{"compound": "Rb4ZnO3", "space_group": "C2/c", "method": "DFT (PBE)", "energy above the convex hull of competing phases [meV atom⁻¹]": -34}
{"compound": "monoclinic SnRuPa", "space_group": "C2/m, monoclinic", "method": "r2SCAN meta-GGA", "E_f [eV atom⁻¹]": -0.58}
{"compound": "cubic Tc₂MoSi", "space_group": "Fm3̄m, cubic", "method": "phonons alone in PBEsol, at 300 K", "electronic mean free path ℓ at T = 300 K [nm]": 4.0}
{"compound": "2H-SiC", "system": "+0.5% biaxial strain in the (10-10) plane", "method": "DFT (PBE)", "volume per atom [A^3/atom]": 10.6, "experimental value": "unstrained SiC (P63mc): volume 10.34 Å³/atom (diffraction)"}
{"compound": "tetragonal ZrHfSiN₃", "space_group": "I4mm, tetragonal", "method": "PBEsol+SOC", "DOS near E_F (about ±0.2 eV) [states/eV per atom]": 0.134}
{"compound": "rhombohedral SrZr₄As₆O₂₄", "space_group": "R3̄, rhombohedral", "method": "r2SCAN meta-GGA", "E_f [eV atom⁻¹]": -2.33}
{"compound": "cubic BiSr₂Li", "space_group": "Fm3̄m, cubic", "method": "HSE06 hybrid DFT", "E_f [eV atom⁻¹]": -0.54}
{"compound": "orthorhombic Zn₂SiS₄", "space_group": "Pmn2₁, orthorhombic", "method": "an optimally tuned hybrid (PBE-based)", "tuned short-range exact-exchange mixing parameter [%]": 33.0, "mean-square spread of the Wannier orbital chosen for optimal tuning [Å²]": 1.97}
{"compound": "GaAs", "system": "+2.4% uniaxial strain along [110]", "method": "bond-order (force field)", "frequency of the lowest Γ-point optical mode (negative values denote imaginary frequencies) [cm⁻¹]": 300.8}
{"compound": "tetragonal RhMn₃B", "space_group": "P4mm, tetragonal", "method": "DFT (PBE)", "ρ [g/cm3]": 7.77, "energy above the convex hull of competing phases [meV atom⁻¹]": 406, "energy of cohesion [eV atom⁻¹]": 4.67, "electronic density of states at the Fermi level N(E_F) [per eV per atom]": 0.75}
{"compound": "rock-salt NaH", "method": "DFT (PBE)", "Poisson's ratio (Hill)": 0.175, "polycrystalline P-wave velocity [km s⁻¹]": 5.900, "polycrystalline shear wave velocity [km s⁻¹]": 3.702, "Debye temperature Θ_D from the average sound velocity [K]": 502.0}
{"compound": "tetragonal Hg₂MgS₃", "space_group": "I4̄m2, tetragonal", "method": "DFT (PBEsol)", "ρ [g/cm3]": 5.906, "mean nearest-neighbour distance [Å]": 2.498, "lattice constant a [Å]": 4.132, "c lattice constant [Å]": 17.18, "mean bond length between the Hg site and its 4 nearest neighbours [Å]": 2.547}
{"compound": "NiAs-type CuSn", "method": "r2SCAN meta-GGA", "DOS near E_F (about ±0.2 eV) [states/eV per atom]": 0.317, "Fermi-surface average of v_F [10⁵ m/s]": 11.88, "direction-averaged Drude plasma frequency [eV]": 8.280, "in-plane Drude plasma frequency [eV]": 8.579, "Drude ħω_p (c-axis component) [eV]": 7.647, "orientationally averaged ρλ figure of merit [10⁻¹⁶ Ω m²]": 9.179}
{"compound": "hexagonal TaHfN₂", "space_group": "P6̄m2, hexagonal", "method": "r2SCAN meta-GGA", "E_f [eV atom⁻¹]": -1.53}
{"compound": "SrCaTi2O6", "space_group": "Ama2", "method": "HSE06 hybrid DFT", "E_f [eV atom⁻¹]": -3.26}
{"compound": "cubic In₇Rh₃", "space_group": "Im3̄m, cubic", "method": "r2SCAN meta-GGA", "volume per atom [A^3/atom]": 20.9}
{"compound": "half-Heusler CdLiAs", "space_group": "F4̄3m, cubic", "method": "r2SCAN+rVV10", "theoretical band gap E_g [eV]": 0.45}
{"compound": "trigonal Al₃Cu₂", "space_group": "P3̄m1, trigonal", "method": "r2SCAN+rVV10", "volume per atom [A^3/atom]": 14.4}
{"compound": "tetragonal WVN", "space_group": "P4/nmm, tetragonal", "method": "DFT (PBEsol)", "elastic stiffness coefficient c33 [GPa]": 531.3, "elastic stiffness coefficient c44 [GPa]": 116.0, "direction-averaged Drude plasma frequency [eV]": 6.378, "in-plane Drude plasma frequency [eV]": 7.605, "Drude ħω_p (c-axis component) [eV]": 2.520, "orientationally averaged ρλ figure of merit [10⁻¹⁶ Ω m²]": 8.314}
{"compound": "monoclinic LaAs₂", "space_group": "Cc, monoclinic", "method": "r2SCAN meta-GGA", "ion-clamped dielectric constant (r²SCAN)": 16.40}
{"compound": "rutile MgF₂", "space_group": "P4₂/mnm, tetragonal", "system": "(001) surface, 13.7 Å film", "method": "DFT (PBE)", "theoretical lowest direct bandgap [eV]": 6.088, "experimental value": "bulk MgF2 (P42/mnm): band gap 12.4 eV (reflectance)"}
{"compound": "Zr", "system": "(111) slab, about 10 Å thick", "method": "PW91", "work function φ [eV]": 4.48}
{"compound": "cubic GaCr₂Y", "space_group": "Fm3̄m, cubic", "method": "r2SCAN+rVV10", "net magnetic moment μ [μ_B/atom]": 0.00}
{"compound": "Cu2O", "space_group": "Pn-3m", "system": "+0.5% uniaxial strain along [001]", "method": "HSE03", "theoretical lowest direct bandgap [eV]": 1.820, "experimental value": "unstrained Cu2O (cuprite, Pn-3m): band gap 2.1 eV"}
{"compound": "orthorhombic AlKF₄", "space_group": "Pnma, orthorhombic", "method": "r2SCAN meta-GGA", "E_f [eV atom⁻¹]": -3.64}
{"compound": "CoRuAl2", "space_group": "P4/mmm", "system": "1 + 1 superlattice", "method": "r2SCAN meta-GGA", "DOS near E_F (about ±0.4 eV) [states/eV per atom]": 0.489, "Voigt–Reuss–Hill shear modulus [GPa]": 126.5, "E_VRH [GPa]": 314.8, "direction-averaged Drude plasma frequency [eV]": 5.452, "in-plane Drude plasma frequency [eV]": 5.655, "Drude ħω_p (c-axis component) [eV]": 5.023}
{"compound": "YCu5O8Cl", "space_group": "Immm", "system": "double counting: fixed, kelvin: 600", "method": "PBEsol+DMFT at 600 K with a fixed double counting, paramagnetic", "DMFT bandgap E_g in the PM phase [eV]": 0.0, "maximum single-axis long-lived local moment of the paramagnetic phase from DMFT [μ_B]": 0.6, "maximum root-mean-square z component of the instantaneous local moment in DMFT [μ_B]": 0.89}
{"compound": "trigonal YbBa₂Cl₆", "space_group": "P3̄m1, trigonal", "method": "r2SCAN+rVV10", "E_f [eV atom⁻¹]": -2.87}
{"compound": "elpasolite K2NaScF6", "space_group": "Fm-3m", "method": "r2SCAN, of the electrons alone, at long wavelengths", "birefringence Δn": 0.000, "refractive index n": 1.430}
{"compound": "hexagonal Ga₃Sc₂Fe₃Se₁₂", "space_group": "P6₃, hexagonal", "method": "r2SCAN meta-GGA", "volume per atom [A^3/atom]": 25.1}
{"compound": "monoclinic PtNb₂Se₆", "space_group": "C2/m, monoclinic", "method": "r2SCAN+D4", "E_f [eV atom⁻¹]": -0.82}
{"compound": "trigonal Zr₂Te₃I", "space_group": "P3m1, trigonal", "method": "rev-vdW-DF2", "E_f [eV atom⁻¹]": -0.87}